Calculated properties

We ran PBEsol on ZrTa2C3 (I4/mmm) and found that its a is 3.191 Å, its lattice parameter c is 13.50 Å, its mass density is 11.82 g cm⁻³ and its nearest-neighbor distance averaged over all atoms is 2.225 Å. In the lab, EuCu5 (P6/mmm) shows an ordered moment of 7 μB (single crystal, for Eu, 2 K, saturation magnetisation) and a saturation moment per atom of 1.167 μB (single crystal, 2 K, saturation magnetisation). We ran r2SCAN on EuCu5 (P6/mmm) and found that its largest atomic magnetic moment is 6.73 μ_B, its Js is 0.93 T, its abs((N_↑ − N_↓)/(N_↑ + N_↓)) at EF is 22 % and its magnetic energy difference ΔE = E_other − EFM (lowest-energy other order) is 15 meV per magnetic atom. We ran PBE on Mg5Ni3Sb (C222) and found that its mass density is 4.28 g cm⁻³, its energy relative to competing phases is 54 meV per atom, its cohesive energy is 2.91 eV atom⁻¹ and its DOS at the Fermi level is 0.53 per eV per atom. We ran HSE06 on Ra2BiTaO6 (P3m1) and found that its theoretical minimum vertical gap between the valence and conduction bands is 4.54 eV, its mass density is 7.29 g cm⁻³ and its energy relative to competing phases is 179 meV per atom. We ran PBEsol on LiBeAs (P4/nmm) (remark: without LO-TO splitting) and found that its highest phonon wavenumber at q = 0 (without LO–TO splitting) is 564 1/cm. When Ce2MgFe2 (P4/mbm) is calculated with r2SCAN, the V/N is 22 A^3/atom. We ran HSE06@PBE on YGaN2 (P3m1) (-2.25% equibiaxial strain in (11-20), other strain components zero) and found that its theoretical bandgap energy is 2.1 eV. We ran r2SCAN on TiMnSi (P-62m) and found that its largest atomic magnetic moment is 3.07 μ_B, its Js is 0.67 T, its abs((N_↑ − N_↓)/(N_↑ + N_↓)) at EF is 29 % and its magnetic energy difference ΔE = E_other − EFM (lowest-energy other order) is 40 meV per magnetic atom. When InSb (F-43m) is measured, the shear modulus is 23 GPa (isotropic average) and the longitudinal speed of sound is 3.8 km/s. When InSb (sphalerite, F-43m) is measured, the Poisson's ratio is 0.27. When InSb (zinc blende, F-43m) is measured, the microindentation hardness is 225 kgf/mm² (20 g load, PMT-3 microhardness tester). When InSb (zincblende, F-43m) is measured, the Young's modulus is 61.9 GPa (isotropic polycrystal average). We ran PBEsol on wurtzite InSb (P6_3mc) (relaxed from Cmc2_1) and found that its G_VRH is 20.06 GPa, its Young's modulus E in the Hill approximation is 52.05 GPa, its E − EZB is 11.64 meV per atom, its Poisson's ratio (Voigt–Reuss–Hill average) is 0.297, its empirically estimated Vickers hardness is 3.029 GPa and its longitudinal acoustic velocity (polycrystalline average) is 3.503 km s⁻¹. When unstrained Mg2Si (antifluorite, Fm-3m) is measured, the band gap is 0.77 eV (0 K). When Mg2Si (Fm-3m) (+2.4% strain along [111], no Poisson relaxation) is calculated with HSE03, the theoretical bandgap energy is 0.4 eV. We ran r2SCAN on Nb4FeSi (P4/mcc) (wavelength: 633, thickness: 200) and found that its color coordinate b* is 2, its chroma is 2, its planar-surface αs is 39 %, its daylight transmittance at a film thickness of 200 nm is 0.0 %, its width of the photon-energy range with indefinite permittivity is 0.00 eV and its ΔR between polarizations at 633 nm is 3 points. When MnCo (Pm-3m) is calculated with r2SCAN, the formation enthalpy is -0.1 eV atom⁻¹. We ran Stillinger-Weber (force field) on ZnTe (-0.8% biaxial strain parallel to (001)) and found that its lowest ω_opt(Γ) (< 0 if imaginary) is 280.1 1/cm. When Li3FeF6 (R3) is calculated with r2SCAN+U (remark: the magnetic order is undecided), the largest atomic magnetic moment is 4.07 μ_B, the Js is 0.00 T and the magnetic energy difference ΔE = E_other − EFM (lowest-energy other order) is 0.0 meV per magnetic atom. When L12 Pt3Zn is calculated with r2SCAN, the formation enthalpy is -0.4 eV atom⁻¹. We ran r2SCAN on Li4PdZnGe2 (P-4m2) and found that its mass density is 5.14 g cm⁻³, its energy relative to competing phases is 0 meV per atom, its cohesive energy is 2.92 eV atom⁻¹ and its DOS at the Fermi level is 0.24 per eV per atom. We ran WC on GaIn2 (Fm-3m) (remark: doubtful) and found that its average vF is 11.20 10⁵ m/s. We ran PBE on Y2C (R-3m) and found that its density of states N(E) averaged over approximately EF ± 0.2 eV is 0.919 states/eV per atom and its average vF is 2.271 10⁵ m/s. We ran PBEsol on GaAl2P2As (P3m1) and found that its lowest ω_opt(Γ) (< 0 if imaginary) is 68.82 1/cm, its orientation-averaged phonon thermal conductivity at 300 K is 36.57 W/mK, its lattice contribution to the thermal conductivity normal to the c axis at 300 K is 41.98 W/mK, its lattice contribution to the c-axis thermal conductivity at 300 K is 25.75 W/mK and its isotropic average of the lattice thermal conductivity tensor at 300 K in the absence of isotopic disorder is 37.01 W/mK. When PbSbF7 (P-1) is calculated with r2SCAN+rVV10, the energy change on hydrolysis to give HF is 0.50 eV per H₂O. We ran PET-OMAD-S (machine-learned potential) on Hf2N2S (P-3m1) and found that its V/N is 14 A^3/atom. We ran PBEsol on Rb2NaInF6 (Fm-3m) and found that its lowest ω_opt(Γ) (< 0 if imaginary) is 16.23 1/cm. When BaLaAu2Sb2 (P-3m1) is calculated with PBEsol, the mass density is 9.01 g cm⁻³ and the DOS at the Fermi level is 0.47 per eV per atom. When NiRuAl2 (Fm-3m) is calculated with WC, the V/N is 13 A^3/atom. Measurements on Rb2S (Fm-3m) at ambient pressure find a volume of 37.31 Å³/atom (diffraction). When antifluorite Rb2S (pressurized to 2 GPa) is calculated with r2SCAN+rVV10, the V/N is 35 A^3/atom. When BaCuO2 (Pnma) is calculated with a study of an altermagnet's splitting in HSE06 (with PBEsol's k-mesh correction) (remark: from a coarse k-mesh), the average altermagnetic splitting ⟨ΔE⟩ from HSE06 is 0.004 eV. We ran PBEsol+DMFT at 600 K with U = 4 eV, J = 0.44 eV and a fixed double counting, paramagnetic on Co2Ni (Pnma) (u: 4.0, j: 0.44, double counting: fixed, kelvin: 600) and found that its DMFT bandgap Eg in the PM phase is 0.0 eV, its DMFT mass enhancement is 1.4, its γ per formula unit (DMFT) is 33.3 mJ/(mol K²), its maximum single-axis long-lived local moment of the paramagnetic phase from DMFT is 0.4 μ_B and its largest unscreened (instantaneous) local moment along one axis within DMFT is 1.44 μ_B. When BaPbBr2F2 (P4mm) is calculated with HSE06, the theoretical bandgap energy is 4.3 eV. We ran r2SCANh on Ca2BiCl (R-3m) and found that its theoretical minimum vertical gap between the valence and conduction bands is 1.30 eV and its mass density is 4.34 g cm⁻³. As measured, Li3N (P6/mmm) has a formation enthalpy of -164.8 kJ/mol (hexagonal, 298 K). When α-Li3N is calculated with LDA, the formation enthalpy is -0.6 eV atom⁻¹. We ran PBE on BaCuF4 (Cmc2_1) and found that its largest atomic magnetic moment is 0.68 μ_B, its Js is 0.00 T, its abs((N_↑ − N_↓)/(N_↑ + N_↓)) at EF is 0.0 % and its magnetic energy difference ΔE = E_other − EFM (lowest-energy other order) is -2 meV per magnetic atom. When ZnMn2F6 (C2/m) is calculated with r2SCAN, the mass density is 4.25 g cm⁻³, the energy relative to competing phases is 5 meV per atom and the cohesive energy is 4.25 eV atom⁻¹.